1. GdSi/Si (110) stack, with interfacial Zr: r2SCAN meta-GGA interface energy 0.39 J/m²
2. monoclinic MnVI$_{4}$ [P2/m, no. 10]: r²SCAN+U+rVV10 net magnetic moment 0.0 μB/atom
3. tetragonal SrPd$_{2}$As$_{2}$ [I4/mmm, no. 139]: DFT (PBEsol) net magnetic moment 0.0 μB/atom
4. triclinic Mg$_{2}$ScWSO$_{5}$ [P1, no. 1]: r²SCAN+D3(BJ)-ATM density of states within about 0.4 eV of the Fermi level 0.386 states/eV per atom, energy of mixing from Mg2ScWO6 and Mg2ScWS6 in the R3 structure 78.81 meV/atom
5. CsNaMoO4·2H2O [P212121], (001) surface, ending in Na over O: r2SCAN meta-GGA tensile surface stress averaged over directions -0.5 N/m
6. triclinic Fe$_{11}$Ga$_{13}$O$_{32}$ [P-1, no. 2]: r²SCAN+U electrons per atom (filled shells, Fe 3d) 6.0, band centre from the valence band top (filled shells, Fe 3d) -4.45 eV, electrons per atom (filled shells, Ga 4s) 0.5, band centre from the valence band top (filled shells, Ga 4s) -7.79 eV, electrons per atom (filled shells, Ga 4p) 0.7, band centre from the valence band top (filled shells, Ga 4p) -5.77 eV
7. triclinic Hf$_{3}$ZrO$_{8}$ [P-1, no. 2], T = 300 K: r2SCAN meta-GGA lattice thermal conductivity 9.5 W/(m K), isotopically pure lattice thermal conductivity 9.5 W/(m K), lattice thermal conductivity in 100 nm grains 6.2 W/(m K), lattice thermal diffusivity 3.5 mm²/s, isochoric heat capacity 2.70 MJ/(m³ K), heat capacity weighted anharmonic linewidth percent of frequency 1.5
8. Pt2CuGa [I4/mmm]: r2SCAN meta-GGA shear modulus 67.9 GPa, Young's modulus 184 GPa, Poisson ratio 0.36, density 15.6 g/cm³, hydrostatic bulk modulus 214 GPa, universal anisotropy index 0.67
9. hexagonal SrVO$_{3}$ [P6$_{3}$/mmc, no. 194], u: 7.0, double counting: following, bands: r2scan, kelvin: 600: r²SCAN+DMFT at 600 K with U = 7 eV, paramagnetic paramagnet's gap by DMFT 0.0 eV, paramagnet's largest lasting local moment along one axis by DMFT 0.50 μB, largest instantaneous local moment along one axis by DMFT 1.55 μB
10. trigonal Fr$_{2}$Al$_{2}$Sb$_{2}$O$_{7}$ [P-3m1, no. 164]: r²SCAN shifted to the HSE06 gap refractive index at 589 nm (across c) 1.84, refractive index at 589 nm (along c) 1.78
11. CoPt7 [I4/mmm]: EAM (force field) bulk modulus 286 GPa
12. monoclinic CaTa$_{2}$O(P$_{4}$O$_{13}$)(P$_{2}$O$_{7}$) [C2/m, no. 12], point defect $\mathrm{H_{i}}$: r²SCAN with HSE06 band edges (remark: further charges may be stable) emission width at 300 K (hole capture at charge 0) 0.78 eV
13. tetragonal ScCo$_{2}$Ga [P4/mmm, no. 123]: r2SCAN meta-GGA electrons per atom (filled shells, Ga 4p) 2.7, band centre from the Fermi level (filled shells, Ga 4p) -3.33 eV
14. cubic Cu$_{3}$ZnNi$_{4}$O$_{12}$ [Im-3, no. 204]: r²SCAN+U field gradient's asymmetry (Ni) 0.00, quadrupole coupling size (Ni) 6.65 MHz, highest NQR line (Ni) 3.33 MHz, field gradient Vzz (O) -14.3 ×10²¹ V/m², field gradient's asymmetry (O) 0.18, quadrupole coupling size (O) 8.86 MHz
15. rhombohedral SnGe$_{9}$Si$_{6}$ [R3m, no. 160], neutral point defect $\mathrm{Sn_{Si}}$ (site 5 of 6), pure-element reservoirs, 48-atom supercell: HSE06 hybrid DFT (remark: doubtful: it includes the strain energy of another functional's geometry) formation energy 0.2 eV
16. rhombohedral SrY$_{4}$Se$_{5}$ [R-3m, no. 166]: HSE06 hybrid DFT calculated band gap 0.0 eV
17. monoclinic MgMnF$_{4}$ [P2$_{1}$/c, no. 14]: r²SCAN+U energy above hull 7 meV/atom, density 3.59 g/cm³
18. orthorhombic Ba$_{3}$Zn$_{2}$(BO$_{3}$)$_{3}$F [Pnma, no. 62]: an estimate of Ce³⁺'s light (PBEsol ΔSCF and a learned potential's force constants) (remark: in a strongly distorted host) estimated Stokes shift of Ce³⁺ 0.55 eV, estimated width of each of Ce³⁺'s two emission bands at 300 K 292 meV
19. rhombohedral Mg$_{4}$Se$_{3}$S [R3m, no. 160]: r²SCAN+rVV10 density 3.03 g/cm³, energy above competing phases 39 meV/atom, cohesive energy 3.80 eV/atom
20. tetragonal La$_{3}$Cu$_{2}$Ag [P4/mmm, no. 123]: r2SCAN meta-GGA shear modulus 20.2 GPa, Young's modulus 53.9 GPa, Poisson ratio 0.34, density 7.10 g/cm³, hydrostatic bulk modulus 55.3 GPa, universal anisotropy index 0.05
21. monoclinic Mn$_{3}$Ti$_{3}$Te$_{2}$O$_{16}$ [Cm, no. 8]: r²SCAN+U electrons per atom (filled shells, Mn 3d) 5.0, band centre from the valence band top (filled shells, Mn 3d) -3.94 eV, electrons per atom (filled shells, Ti 3d) 1.9, band centre from the valence band top (filled shells, Ti 3d) -4.84 eV, electrons per atom (filled shells, Te 5s) 0.7, band centre from the valence band top (filled shells, Te 5s) -11.26 eV
22. Ag2NiVS4 [P-42m]: HSE06 hybrid DFT electronic permittivity 5.82, refractive index 2.41, birefringence 0.506, reflectance below the gap 0.171, electronic polarisability 27.9 Å³ per formula unit
23. TiSi2Se6 [P-31m]: vdW-DF2 lowest optical phonon at the zone centre (negative if imaginary) -25.29 cm⁻¹
24. orthorhombic LiSnNO [Pmmn, no. 59]: RPA@r²SCAN (remark: doubtful: it includes the strain energy of another functional's geometry) formation energy -1.1 eV/atom